DFT results

Within DFT (LDA), NaCl-type strontium monotelluride (at 4 GPa) is found to have a V/N of 32 A^3/atom. rutile-type silicon(IV) oxide (at 7.5 GPa) was studied in DFT (PBEsol), where its V/N equals 8 A^3/atom. When SiO2 (P42/mnm) at ambient pressure is measured, the volume is 7.77 Å³/atom (300 K, diffraction).